Rb2AgNp3O12 (No. 166); r2SCAN shifted to the HSE06 gap + spin-orbit coupling; refractive index at long wavelengths 2.17; electronic permittivity 4.72; refractive index at 589 nm 2.40; birefringence at long wavelengths 0.064; birefringence at 589 nm 0.148; onset of direct absorption at 1 per μm 2.31 eV
Sr2LuSbO6 (No. 148); r2SCAN shifted to the HSE06 gap; refractive index at long wavelengths 1.88; electronic permittivity 3.55; refractive index at 589 nm 1.91; birefringence at long wavelengths 0.021; birefringence at 589 nm 0.022; Abbe number 49
TlPm(SO4)2 (C2/m); r2SCAN shifted to the HSE06 gap; refractive index at long wavelengths 1.64; electronic permittivity 2.67; refractive index at 589 nm 1.65; birefringence at long wavelengths 0.028; birefringence at 589 nm 0.029; Abbe number 51
RbAgHfS3 (No. 11); r2SCAN shifted to the HSE06 gap; refractive index at long wavelengths 2.39; electronic permittivity 5.73; refractive index at 589 nm 2.59; birefringence at long wavelengths 0.217; birefringence at 589 nm 0.313; onset of direct absorption at 1 per μm 2.55 eV
SbBO4 (No. 141); r2SCAN shifted to the HSE06 gap; refractive index at long wavelengths 1.95; electronic permittivity 3.81; refractive index at 589 nm 1.99; birefringence at long wavelengths 0.008; birefringence at 589 nm 0.001; Abbe number 40
YTa6Cl18 (No. 148); r2SCAN+rVV10 shifted to the HSE06 gap; refractive index at long wavelengths 2.32; electronic permittivity 5.39; refractive index at 589 nm 1.72; birefringence at long wavelengths 0.001
CsK2Cu3P2 (R-3m); r2SCAN+rVV10 shifted to the HSE06 gap; refractive index at long wavelengths 2.59; electronic permittivity 6.72; refractive index at 589 nm 3.15; birefringence at long wavelengths 0.170; birefringence at 589 nm 0.528; onset of direct absorption at 1 per μm 2.01 eV
AuAlTe2 (No. 49); r2SCAN+rVV10 shifted to the HSE06 gap; refractive index at long wavelengths 2.80; electronic permittivity 7.86; refractive index at 589 nm 3.19; birefringence at long wavelengths 0.310; birefringence at 589 nm 0.452; onset of direct absorption at 1 per μm 2.05 eV
InGa2N3 (No. 9); r2SCAN shifted to the HSE06 gap; refractive index at long wavelengths 2.38; electronic permittivity 5.68; refractive index at 589 nm 2.65; birefringence at long wavelengths 0.017; birefringence at 589 nm 0.031; onset of direct absorption at 1 per μm 1.95 eV; vs experiment: InGa2N3 (alloy, P63mc): electronic permittivity 5.48 (film, NIR-UV spectroscopic ellipsometry)
CsTlMo2O8 (No. 164); r2SCAN shifted to the HSE06 gap; refractive index at long wavelengths 1.81; electronic permittivity 3.29; refractive index at 589 nm 1.85; birefringence at long wavelengths 0.022; birefringence at 589 nm 0.022; Abbe number 28
MoN2F5 (No. 71); r2SCAN+U+rVV10 shifted to the HSE06 gap; refractive index at long wavelengths 1.60; electronic permittivity 2.56; refractive index at 589 nm 1.67; birefringence at long wavelengths 0.219; birefringence at 589 nm 0.261; onset of direct absorption at 1 per μm 2.12 eV
LaAgPF (No. 129); r2SCAN shifted to the HSE06 gap; refractive index at long wavelengths 3.51; electronic permittivity 12.3; refractive index at 589 nm 3.96; birefringence at long wavelengths 0.641; birefringence at 589 nm 0.218; onset of direct absorption at 1 per μm 0.48 eV
HgV2(P2O7)2 (No. 2); r2SCAN+U shifted to the HSE06 gap; refractive index at long wavelengths 1.77; electronic permittivity 3.13; refractive index at 589 nm 1.81; birefringence at long wavelengths 0.085; birefringence at 589 nm 0.097; onset of direct absorption at 1 per μm 2.73 eV
CsHg2VBr8 (No. 2); r2SCAN+rVV10 shifted to the HSE06 gap; refractive index at long wavelengths 1.96; electronic permittivity 3.84; refractive index at 589 nm 2.03; birefringence at long wavelengths 0.165; birefringence at 589 nm 0.194; onset of direct absorption at 1 per μm 3.30 eV
Rb2LiNiF6 (No. 139); r2SCAN+U shifted to the HSE06 gap; refractive index at long wavelengths 1.57; electronic permittivity 2.46; refractive index at 589 nm 1.60; birefringence at long wavelengths 0.097; birefringence at 589 nm 0.112; Abbe number 23
wurtzite-derived Zn2PN3; r2SCAN shifted to the HSE06 gap; refractive index at long wavelengths 2.14; electronic permittivity 4.59; refractive index at 589 nm 2.18; birefringence at long wavelengths 0.008; birefringence at 589 nm 0.009; Abbe number 40
C5H9NO2PbS (No. 4); r2SCAN shifted to the HSE06 gap + spin-orbit coupling; refractive index at long wavelengths 1.95; electronic permittivity 3.81; refractive index at 589 nm 2.02; birefringence at long wavelengths 0.121; birefringence at 589 nm 0.169; Abbe number 17